{"formula": "ordered CsTe0.5Se1.5", "sg": "Pnma", "xc": "r2SCAN+rVV10", "magnetic moment per atom [μ_B/atom]": 0.00}
{"formula": "CuKS3Tl4", "sg": "Cm", "xc": "r2SCAN+rVV10", "ρ [g/cm3]": 6.51, "energy above the convex hull of competing phases [meV/atom]": 85, "E_coh [eV/atom]": 3.12}
{"formula": "AsCsMn2S", "sg": "Cmcm", "xc": "DFT-PBE", "average volume per atom [Å³/atom]": 24.7}
{"formula": "rubidium lead trichloride", "sg": "Pnma", "xc": "r2SCAN+rVV10", "ρ [g/cm3]": 4.47, "energy above the convex hull of competing phases [meV/atom]": 16, "E_coh [eV/atom]": 3.38}
{"formula": "Li5S10Ta3", "sg": "C2/m", "case": "ISPIN = 1", "xc": "DFT (r2SCAN)", "formation energy from the elements [eV/atom]": -1.26}
{"formula": "Mn7O8", "sg": "Fm-3m", "case": "double counting: following, kelvin: 600", "xc": "PBEsol+DMFT at 600 K", "smaller of the magnetic-ion shares of the valence and conduction band edge states in DMFT, taken as 0 when no gap exists or a wide band sets it [%]": 2}
{"formula": "Cl6NiTi", "sg": "R3", "xc": "DFT-PBE", "magnetic moment per atom [μ_B/atom]": 0.25}
{"formula": "Sr3CoN3", "sg": "P63/m", "xc": "DFT (r2SCAN)", "ρ [g/cm3]": 4.56, "energy above the convex hull of competing phases [meV/atom]": -2, "E_coh [eV/atom]": 4.20}
{"formula": "K2NiP2", "sg": "Cmcm", "xc": "r2SCAN with independent particles and r2SCAN's gap", "ε∞ (IPA)": 8.84, "polarization-dependent absorption edge shift [eV]": 0.30}
{"formula": "Ba2NaO", "sg": "Cmme", "xc": "linear response in PBEsol", "electron-phonon coupling parameter λel-ph": 0.14}
{"formula": "PbThTa2O8", "sg": "Cm", "xc": "the learned potential PET-MAD, at its own relaxed structure and not DFT's", "equilibrium volume predicted by a machine-learned interatomic potential [Å³/atom]": 13.71, "ML-potential energy of formation for structures optimised with the same potential [eV/atom]": -3.085, "formation energy with respect to competing phases, with relaxations and energies from the same ML interatomic potential [meV/atom]": 35}
{"formula": "half-Heusler titanium nickel stannide", "xc": "DFT-PBEsol", "mh* (harmonic average over directions) [m₀]": 0.915}
{"formula": "Li2O4PbZn", "sg": "I-4m2", "xc": "r2SCAN+rVV10", "ρ [g/cm3]": 7.05, "energy above the convex hull of competing phases [meV/atom]": 25, "E_coh [eV/atom]": 4.04}
{"formula": "divanadium trioxide", "sg": "P-1", "measured": "V2O3 (R-3c): density 4.87 g/cm³ (293 K)", "xc": "r2SCAN+U", "ρ [g/cm3]": 4.79}
{"formula": "AlBr4I4LiSi", "sg": "P2_13", "xc": "DFT (r2SCAN)", "magnetic moment per atom [μ_B/atom]": 0.00}
{"formula": "PbRh2Sc", "sg": "I4/mmm", "xc": "DFT (r2SCAN)", "magnetic moment per atom [μ_B/atom]": 0.00}
{"formula": "In4K", "sg": "I4/mmm", "xc": "DFT (r2SCAN)", "intrinsic resistivity at 300 K [μΩ·cm]": 19.8}
{"formula": "α-GeTe", "sg": "R3m", "case": "at 4 GPa", "measured": "GeTe (Fm-3m) at ambient pressure: volume 26.81 Å³/atom (diffraction)", "xc": "DFT (r2SCAN)", "average volume per atom [Å³/atom]": 25.3}
{"formula": "niobium indium carbide MAX phase", "sg": "P6_3/mmc", "measured": "band gap 0 eV (a metal, no gap)", "xc": "DFT (r2SCAN)", "theoretical electronic band gap [eV]": 0.00}
{"formula": "beta-Sn", "sg": "I41/amd", "measured": "volume 27.05 Å³/atom (diffraction)", "xc": "PBE+D3(BJ)", "average volume per atom [Å³/atom]": 27.7}
{"formula": "F2KNb3O4", "sg": "Cm", "case": "ISPIN = 1", "xc": "DFT (r2SCAN)", "ρ [g/cm3]": 4.53, "E_coh [eV/atom]": 5.97}
{"formula": "Br2H2IRb", "sg": "Cm", "xc": "DFT (r2SCAN)", "magnetic moment per atom [μ_B/atom]": 0.00}
{"formula": "β-gallium monosulfide", "measured": "volume 21.57 Å³/atom (diffraction)", "xc": "rev-vdW-DF2", "average volume per atom [Å³/atom]": 21.8}
{"formula": "SrCdSi2O6", "sg": "C2/c", "xc": "r2SCAN, averaged at 300 K", "avg. mh* [m₀]": 2.93}